First-principles data

compound, space group, case, method, remark, result, measured
intermetallic VPd3, "Pm-3m, No. 221", parallel magnetic moments, N12, -, density of states within about 0.4 eV of the Fermi level 1.071 states/eV per atom; spin polarisation near the Fermi level 72.59 %; largest spin moment on one atom 1.278 μB, -
"a-ZrO2–crystalline Cu3Pt interface, with 7 interfacial O atoms per nm²", -, -, r2SCAN, a learned potential made the glass, work function of the parted electrode 6.011 eV; unrelaxed work of separation 2.433 J/m², -
Ba2Sr5B4S13, C2/c, -, r2SCAN shifted to the HSE06 gap, -, onset of direct absorption at 1 per μm 3.64 eV; calculated onset above band gap 0.15 eV; onset of direct absorption at 10 per μm 3.97 eV; direct absorption at 589 nm 0.00 per μm; efficiency of an ideal solar cell 0.5 μm thick by direct absorption 0.9 %, -
B0.69Ca0.21Si0.1O1.445 glass, -, -, r2SCAN+rVV10, a learned potential made the glass, harmonic heat capacity (100 K) 0.318 J/(g K); harmonic heat capacity (150 K) 0.474 J/(g K); harmonic heat capacity (200 K) 0.606 J/(g K); harmonic heat capacity (250 K) 0.721 J/(g K); harmonic heat capacity (300 K) 0.819 J/(g K); harmonic heat capacity (400 K) 0.976 J/(g K), -
cadmium indium bromide (CdIn2Br4), "Pbam, No. 55", -, r2SCAN+rVV10, -, energy of formation -0.85 eV per atom, -
Tl2UCl5F, Cm, -, r2SCAN+rVV10, -, hole mass (along b) 15 m_e; hole mass (at 19° from the normal to the bc plane) 39 m_e, -
rock-salt titanium nitride, "Fm-3m, No. 225", -, HSE06, -, volume 9.3 Å³ per atom, volume = 9.49 Å³/atom (diffraction)
FeTi5(PO4)6, "P1, No. 1", -, r2SCAN+U, -, elastic constant (C24) -16.9 GPa; elastic constant (C25) -3.0 GPa; elastic constant (C26) -27.9 GPa; elastic constant (C34) -12.0 GPa; elastic constant (C35) -22.7 GPa; elastic constant (C36) -6.2 GPa, -
a-HfO2–Ir3Cr interface, -, -, r2SCAN with HSE06 band edges, a learned potential made the glass; doubtful, hole barrier 3.28 eV, -
CuAl2O4, Fd-3m, -, r2SCAN, has imaginary modes, most imaginary phonon frequency -166 cm-1, -
yttrium copper gold antimonide (Y4Cu2AuSb8), "I-42m, No. 121", -, r2SCAN, -, plasma frequency 4.69 eV; rms Fermi velocity 7.91 ×10⁵ m/s; resistivity times mean free path 19.9 ×10⁻¹⁶ Ω m²; lowest plasma frequency 2.74 eV; highest plasma frequency 5.40 eV; resistivity times mean free path along best axis 16.1 ×10⁻¹⁶ Ω m², -
NP-LaPdSn, -, -, HISS, -, density of states within about 0.4 eV of the Fermi level 0.543 states/eV per atom, -
titanium iridium oxide (Ti3IrO), "Cmcm, No. 63", "(110)-oriented surface, 11.4 Å slab", r2SCAN+rVV10, -, density of states within about 0.4 eV of the Fermi level 0.773 states/eV per atom, -
β-BiF3(100)/tetragonal BaO2(110) interface, -, -, r2SCAN+rVV10 with HSE06 band edges, -, valence offset (film less substrate) -2.67 eV, -
magnesium platinum fluoride (MgPtF6), "R-3, No. 148", -, r2SCAN, -, vibrational free energy (50 K) 60 meV/atom; vibrational free energy (100 K) 58 meV/atom; vibrational free energy (200 K) 47 meV/atom; vibrational free energy (298 K) 29 meV/atom; vibrational free energy (600 K) -66 meV/atom; vibrational free energy (1000 K) -247 meV/atom, -
SrAu2, I41/amd, -, r2SCAN, -, plasma frequency 4.20 eV; rms Fermi velocity 7.25 ×10⁵ m/s; resistivity times mean free path 21.3 ×10⁻¹⁶ Ω m²; lowest plasma frequency 3.54 eV; highest plasma frequency 5.29 eV; resistivity times mean free path along best axis 12.9 ×10⁻¹⁶ Ω m², -
intermetallic Fe4Al11, "P-1, No. 2", -, r2SCAN, -, elastic constant (C45) 0.3 GPa; elastic constant (C46) -12.6 GPa; elastic constant (C56) 2.9 GPa, -
non-crystalline Al14Cu5W53Zr28, -, -, r2SCAN, a learned potential made the glass, density 12.0 g/cm³, -
monolayer PtTe2 on AuIn2(111), -, -, r2SCAN+rVV10, -, unrelaxed work of separation 0.612 J/m²; spacing 2.685 Å; work function of the contact 4.191 eV; change of vacuum level on adding the sheet 0.312 eV, -
molybdenum osmium iridium nitride (Mo6Os7Ir2N3), "Pmm2, No. 25", (100)-oriented surface, r2SCAN, -, adsorption energy of O by r2SCAN -0.05 eV; adsorption energy of N by r2SCAN -0.88 eV; adsorption energy of N less that of O by r2SCAN -0.83 eV, -
scandium gallium oxide (ScGaO3), "R-3, No. 148", holes, HSE06 + spin-orbit coupling, -, Seebeck coefficient at 600 K (doping 1e+18 per cm³) 852 μV/K; Seebeck coefficient at 600 K (doping 1e+19 per cm³) 654 μV/K; Seebeck coefficient at 600 K (doping 1e+20 per cm³) 456 μV/K; Seebeck coefficient at 600 K (doping 1e+21 per cm³) 259 μV/K, -
titanium zinc aluminum nitride (Ti4ZnAlN2), "P-6m2, No. 187", -, r2SCAN, -, calculated band gap 0.00 eV, -
Cu2SiSe2S, "Cmc21, No. 36", "(100)-oriented surface, outermost layer Se, subsurface Cu", r2SCAN, -, tensile surface stress averaged over directions 0.2 N/m, -
HfTaSe4, P-3m1, "+1.5% biaxial strain in the (0001) plane, other dimensions held", r2SCAN, -, density of states within about 0.2 eV of the Fermi level 0.403 states/eV per atom, -
intermetallic V8Pt, "I4/mmm, No. 139", -, r2SCAN+rVV10, -, calculated band gap 0.00 eV, -
lithium niobium oxide (LiNb2O5), "Cmcm, No. 63", -, r2SCAN, -, reflectance (450 nm) 7 %; reflectance (550 nm) 7 %; reflectance (633 nm) 49 %; reflectance (650 nm) 53 %, -
barium lanthanum telluride (BaLa2Te4), "Pnma, No. 62", -, r2SCAN+rVV10, -, nearest neighbours (La–Te) 3.14 Å; nearest neighbours (Ba–Te) 3.50 Å, -
WPtRhCo, Pma2, 2 + 2 superlattice, r2SCAN, -, volume 13.8 Å³ per atom, -
orthorhombic perovskite strontium stannate, "Pnma, No. 62", -, r2SCAN0, -, volume 13.0 Å³ per atom, volume = 13.13 Å³/atom (diffraction)
Rb3Ba2UTe6, C2/m, -, r2SCAN+rVV10, -, calculated least direct gap 0.97 eV; calculated band gap with spin-orbit coupling 0.92 eV, -
calcium nickel silicide (CaNi4Si2), "P42/mnm, No. 136", -, r2SCAN, -, absorption of a small sphere in water (400 to 700 nm) 21 μm²/μm³; absorption of a small sphere in water (700 to 1350 nm) 4.3 μm²/μm³, -
intermetallic In2SnPb, "I-4m2, No. 119", "[010] axis strained by +2%, remaining dimensions unchanged", PBEsol, -, lowest optical phonon at the zone centre (negative if imaginary) 56.63 cm⁻¹, -